DFT results

cubic CoInSn in F-43m was studied in PBEsol+DMFT, where its electronic heat capacity coefficient γ equals 7.116 mJ/(mol K²).
Within PBEsol+DMFT, tetragonal Ta<sub>2</sub>Co in I4/mcm is found to have an electronic heat capacity coefficient γ of 5.874 mJ/(mol K²).
Within PBEsol+DMFT, Hf2CrN in Immm is found to have an electronic heat capacity coefficient γ of 11.236 mJ/(mol K²).
cubic ScIrCo<sub>4</sub> in F-43m was studied in PBEsol+DMFT, where its electronic heat capacity coefficient γ equals 108.00 mJ/(mol K²).
Measurements on SrRuO3 (Pnma) find a Sommerfeld coefficient of 30 mJ/(mol K²) (from 1 to 7 K, by relaxation calorimetry, on a polycrystal). hexagonal SrRuO<sub>3</sub> in P6<sub>3</sub>/mmc was studied in PBEsol+DMFT, where its electronic heat capacity coefficient γ equals 22.980 mJ/(mol K²).
TiGa12 in Im-3 was studied in PBEsol+DMFT, where its electronic heat capacity coefficient γ equals 16.90 mJ/(mol K²).
rhombohedral Cu<sub>3</sub>NiTeSe<sub>3</sub> in R3m was studied in PBEsol+DMFT, where its electronic heat capacity coefficient γ equals 11.136 mJ/(mol K²).
trigonal Nb<sub>4</sub>CP<sub>2</sub>N in P-3m1 was studied in PBEsol+DMFT, where its electronic heat capacity coefficient γ equals 9.928 mJ/(mol K²).
Within PBEsol+DMFT, ZrTiB4 in P6/mmm is found to have an electronic heat capacity coefficient γ of 1.680 mJ/(mol K²).
trigonal Hf<sub>2</sub>VS<sub>2</sub>Se<sub>4</sub> in P3m1 was studied in PBEsol+DMFT, where its electronic heat capacity coefficient γ equals 64.575 mJ/(mol K²).
β-NiAl was studied in PBEsol+DMFT, where its electronic heat capacity coefficient γ equals 1.992 mJ/(mol K²).
Within PBEsol+DMFT, cubic La<sub>3</sub>RuSn in Pm-3m (P = 2 GPa) is found to have an electronic heat capacity coefficient γ of 6.850 mJ/(mol K²).
Within PBEsol+DMFT, monoclinic CrPt<sub>2</sub> in Cm (fixed CrIr<sub>2</sub> cell) is found to have an electronic heat capacity coefficient γ of 14.727 mJ/(mol K²).
Within PBEsol+DMFT, the (110) facet of cubic ScHfIrCo in F-43m (4.5 Å thin film) is found to have an electronic heat capacity coefficient γ of 12.672 mJ/(mol K²).
NiPt5Al2 in I4/mmm was studied in PBEsol+DMFT, where its electronic heat capacity coefficient γ equals 24.064 mJ/(mol K²).
Within PBEsol+DMFT, Ti2O3 in Ia-3 (on the lattice of Mn2O3) is found to have an electronic heat capacity coefficient γ of 40.085 mJ/(mol K²).
TiNbAl6 in Cmme (at 8 GPa) was studied in PBEsol+DMFT, where its electronic heat capacity coefficient γ equals 6.264 mJ/(mol K²).
Within PBEsol+DMFT, orthorhombic ZrTaMo<sub>4</sub> in Cmmm is found to have an electronic heat capacity coefficient γ of 7.812 mJ/(mol K²).
Within PBEsol+DMFT, CoReSe4 in Cmmm is found to have an electronic heat capacity coefficient γ of 16.302 mJ/(mol K²).
Within PBEsol+DMFT, tetragonal Ta<sub>2</sub>Zr<sub>2</sub>Ru in I4/mmm (fixed Ta<sub>2</sub>Nb<sub>2</sub>Ru cell) is found to have an electronic heat capacity coefficient γ of 11.400 mJ/(mol K²).
Within PBEsol+DMFT, tetragonal Zr<sub>3</sub>Ti<sub>2</sub>Ag in P4/mmm is found to have an electronic heat capacity coefficient γ of 20.820 mJ/(mol K²).
hexagonal Ti<sub>2</sub>ON in P-62m (SL with (m, n) = (1, 1)) was studied in PBEsol+DMFT, where its electronic heat capacity coefficient γ equals 7.684 mJ/(mol K²).
tetragonal Ni<sub>2</sub>C in P4<sub>2</sub>/mnm (fixed Ni<sub>2</sub>N cell) was studied in PBEsol+DMFT, where its electronic heat capacity coefficient γ equals 2.925 mJ/(mol K²).
The (11-20) facet of rhombohedral BaTiH<sub>4</sub> in R-3m (3.4 Å thin film) was studied in PBEsol+DMFT, where its electronic heat capacity coefficient γ equals 26.532 mJ/(mol K²).
Within PBEsol+DMFT, the (11-20) surface of Co3Cu2Al2 in R3m (3.9 Å film) is found to have an electronic heat capacity coefficient γ of 200.20 mJ/(mol K²).
orthorhombic ZrTi<sub>5</sub>N<sub>8</sub> in Cmmm was studied in PBEsol+DMFT, where its electronic heat capacity coefficient γ equals 4.12 mJ/(mol K²).
Within PBEsol+DMFT, Ti2W7 in P-3m1 is found to have an electronic heat capacity coefficient γ of 17.514 mJ/(mol K²).
orthorhombic W<sub>4</sub>Mo<sub>4</sub>Cr in Fmmm was studied in PBEsol+DMFT, where its electronic heat capacity coefficient γ equals 13.392 mJ/(mol K²).
Within PBEsol+DMFT, ReVS3Te in P3m1 is found to have an electronic heat capacity coefficient γ of 27.288 mJ/(mol K²).
The (010) facet of orthorhombic Hf<sub>2</sub>ZrTiN<sub>2</sub> in Amm2 (3.7 Å thin film) was studied in PBEsol+DMFT, where its electronic heat capacity coefficient γ equals 17.934 mJ/(mol K²).
rhombohedral Ni<sub>5</sub>CuSb<sub>2</sub> in R-3m was studied in PBEsol+DMFT, where its electronic heat capacity coefficient γ equals 14.424 mJ/(mol K²).
Within PBEsol+DMFT, tetragonal KCo<sub>2</sub>P<sub>2</sub> in I4/mmm is found to have an electronic heat capacity coefficient γ of 6.380 mJ/(mol K²).